Computed values

zinc blende indium(III) nitride (InN)
functional: DFT (PBEsol)
mean linear thermal expansion coefficient at 300 K: 3.872 10⁻⁶/K
mean Grüneisen parameter at 300 K: 0.748
heat capacity at constant pressure at 300 K: 39.32 J/(mol K)
entropy at 298.15 K: 45.84 J/(mol K)
experiment: InN (hexagonal, P63mc): standard entropy 43.5 J/(mol K) (298 K); InN (wurtzite, P63mc): linear thermal expansion coefficient 3.8 10⁻⁶/K (298 K), heat capacity 41.2 J/(mol K) (300 K)

Au (gold) (space group #225)
functional: DFT (PBEsol)
mean linear thermal expansion coefficient at 300 K: 14.50 10⁻⁶/K
mean Grüneisen parameter at 300 K: 3.180
heat capacity at constant pressure at 300 K: 25.71 J/(mol K)
entropy at 298.15 K: 47.88 J/(mol K)
experiment: linear thermal expansion coefficient 14.2 10⁻⁶/K (298 K, CRC Handbook value), Grüneisen parameter 3.03 (293 K, from expansion), heat capacity 25.4 J/(mol K) (fcc), standard entropy 47.4 J/(mol K) (fcc, 298.15 K)